cubic TaMnCoGa (F-43m, cubic) / DFT (r2SCAN) / volume: 12.8 Å³/atom
beta-B2O3 / DFT (r2SCAN) / volume: 7.5 Å³/atom [expt.: B2O3 (P3121): volume = 9.05 Å³/atom (diffraction)]
BaCa2Ag2 (Cmc21) / DFT (r2SCAN) / volume: 33.8 Å³/atom
triclinic As2OSeS (P1, triclinic) / rVV10 / volume: 22.0 Å³/atom
NaMgBrCl2 (Pnma) / DFT (r2SCAN) / volume: 22.9 Å³/atom
smirnite (Bi2O2(TeO3)) / DFT (r2SCAN) / volume: 16.8 Å³/atom [expt.: volume = 16.48 Å³/atom (diffraction)]
monoclinic Mn5Ti3GeO18 (Cm, monoclinic) / DFT (r2SCAN) / volume: 10.1 Å³/atom
tetragonal Ba3Lu2O5Se (P4/mmm, tetragonal) / DFT (r2SCAN) / volume: 19.6 Å³/atom